Calculated properties

## CaNbSbO6 (space group Cm)
GGA-PBEsol results
volume: 13.8 Å³/atom

## KNpS3 (space group Pm-3m)
r²SCAN+rVV10 results
volume: 27.3 Å³/atom

## YAuO2 (space group R-3m)
GGA-PBEsol results
volume: 16.2 Å³/atom

## Ag2CdSnSeS3 (space group Cm)
r2SCAN meta-GGA results
volume: 25.3 Å³/atom

## NiAu2Bi4 (space group R-3m)
r²SCAN+rVV10 results
volume: 24.8 Å³/atom

## cubic perovskite BaNbO3 (space group Pm-3m)
BEEF-vdW results
volume: 14.1 Å³/atom
observed: volume 13.18 Å³/atom (diffraction)

## hcp Mg (space group P6_3/mmc), +1% biaxial strain in the (0001) plane
TPSS results
remark: doubtful: the k-mesh, or the interpolation on it, may be too coarse
volume: 23.0 Å³/atom
observed: unstrained Mg (P63/mmc): volume 23.79 Å³/atom (diffraction)

## Mg4ZnSTeSe3 (space group P1)
GGA-PBEsol results
volume: 25.8 Å³/atom

## Sc4Te7Se (space group Cm)
BEEF-vdW results
volume: 27.1 Å³/atom

## Am9O16 (space group P-1)
r2SCAN meta-GGA results
volume: 14.5 Å³/atom

## cubic perovskite RbMgCl3, +0.5% biaxial strain in the (110) plane
GGA-PBEsol results
volume: 24.7 Å³/atom
observed: unstrained RbMgCl3 (P63/mmc): volume 25.54 Å³/atom (diffraction)

## Nb2RuIrO8 (space group Imm2), +0.5% biaxial strain in the (001) plane
TM results
volume: 11.4 Å³/atom